compound  space group  system  method  remark  result  experiment
wolframite-type MoNiO₄  -  parallel (FM) spin order  r2SCAN  -  largest spin moment on one atom 1.585 μB  MoNiO4 (C2/m): ordered moment = 1.62 μB (for Ni, 1.5 K, neutron powder diffraction)
Tl4SSe  C2/m  -2.4% biaxial strain in the (010) plane  HSE06  -  density of states within about 0.2 eV of the Fermi level 0.044 states/eV per atom  -
amorphous Ta₀.₇₂Hf₀.₁₅Zr₀.₁₃Ox  -  -  r²SCAN+rVV10  a learned potential made the glass  electronic dielectric constant 4.41; static dielectric constant 20.9  -
Ru₄Ta₃Ge  Pmmm, #47  -  r2SCAN  -  formation energy -0.35 eV per atom  -
Cs2Ni3S4  P63/mmc  As substituting for S (site 1 of 2), 1 in 16  r2SCAN  -  net spin moment of the cell 1 μB; largest spin moment on one atom 0.248 μB  -
Sn₂Ag₃Si₃P₆  I-43m, #217  hole transport  r²SCAN + spin-orbit coupling  The undoped crystal's own electrons and holes change the coefficient by 10 μV/K or more up to 10¹⁸ per cm³ at 300 K, up to 10¹⁹ at 600 K and up to 10²⁰ at 900 K, and the second set's often at heavier doping and lower temperature too. Those values, of which some even have their sign reversed, hang on the gap, and on giving electrons and holes the same relaxation time. r2SCAN usually makes a gap too narrow. HSE06 gives these bands a gap of 0.49 eV  Seebeck coefficient at 600 K (doping 1e+18 per cm³) -19 μV/K; Seebeck coefficient at 600 K (doping 1e+19 per cm³) 176 μV/K; Seebeck coefficient at 600 K (doping 1e+20 per cm³) 286 μV/K; Seebeck coefficient at 600 K (doping 1e+21 per cm³) 78 μV/K  -
Ru₃PuB₂  P6/mmm, #191  (0001) surface plane, a half layer of PuB₂ termination above 3 Ru  r2SCAN  -  work function 3.69 eV  -
C11H18CdO10  P-1  (010) surface, ending in 4 H (out of H4O) over H, CHO, O (out of H4O) and H, from the bulk band edges  HSE06  -  surface ionization energy 6.09 eV  -
CsSb₂  C2/m, #12  -  r²SCAN+rVV10 shifted to the HSE06 gap  -  refractive index at long wavelengths 4.46; electronic permittivity 19.9; refractive index at 589 nm 3.15; birefringence at long wavelengths 2.523; birefringence at 589 nm 0.294; onset of direct absorption at 1 per μm 0.71 eV  -
Ta4C3N  Pm-3m  dilute Si solute  r2SCAN  it replaces Ta  heat of solution at saturation 2.62 eV; change of volume -3.6 Å³ per solute atom  -
ordered W₀.₅Mo₀.₅MnP₂  P-6m2, #187  -  r2SCAN  -  field gradient Vzz (Mn) -3.06 ×10²¹ V/m²; field gradient's asymmetry (Mn) 0.00; quadrupole coupling size (Mn) 24.4 MHz; highest NQR line (Mn) 7.32 MHz  -
Sc4C  P-3m1  -  r2SCAN  -  reflectance (450 nm) 42 %; reflectance (550 nm) 46 %; reflectance (633 nm) 43 %; reflectance (650 nm) 43 %  -
Pd₃La₃Ge  Imm2, #44  -  r2SCAN  -  resistivity at 300 K 73.0 μΩ cm  -
Nb₂YO₅N  P1, #1  -  r²SCAN shifted to the HSE06 gap  -  refractive index at long wavelengths 2.30; electronic permittivity 5.31; refractive index at 589 nm 2.39; birefringence at long wavelengths 0.155; birefringence at 589 nm 0.176; Abbe number 22  -
Rb2TeSe2  Cmc21  -  r²SCAN+rVV10 and r²SCAN  signs depend on the cell's orientation  piezoelectric strain coefficient (d15) 33.0 pC/N; piezoelectric strain coefficient (d24) -2.1 pC/N; piezoelectric strain coefficient (d31) 10.2 pC/N; piezoelectric strain coefficient (d32) -2.9 pC/N; piezoelectric strain coefficient (d33) 14.4 pC/N  -
Hf2MoNi  Fm-3m  -  r2SCAN  -  mean Bader basin volume (Hf) 14.4 Å³; mean Bader basin volume (Mo) 21.6 Å³; mean Bader basin volume (Ni) 17.0 Å³  -
AgAuLa  I4mm, #107  -  vdW-DF  -  calculated band gap 0.00 eV  -
Cu₄Pd₇Rh  P-1, #2  -  r2SCAN  -  field gradient Vzz (Rh) 3.59 ×10²¹ V/m²; field gradient's asymmetry (Rh) 0.92  -
HfLuH₄  P4/mmm, #123  -  r2SCAN  -  interband ε2 (3 eV) 8.6; interband ε2 (5 eV) 7.2  -
NpMg₂Na₃S₆  C2/m, #12  -  HSE06  -  calculated band gap 2.05 eV  -
ZnRhRuGe  F-43m, #216  -  r2SCAN  -  reflectance (450 nm) 50 %; reflectance (550 nm) 50 %; reflectance (633 nm) 44 %; reflectance (650 nm) 43 %  -
La6Co13In  I4/mcm  -  r2SCAN  -  volume 19.1 Å³ per atom  -
TiGe  Pnma, #62  -  r2SCAN  -  formation energy -0.63 eV per atom  -
ordered InTe₀.₅Se₀.₅  P-3m1, #164  2D sheet, 1 layer thick  MACE-MPA-0+D3(BJ) (machine-learned potential)  -  cleavage energy 0.30 J/m²  -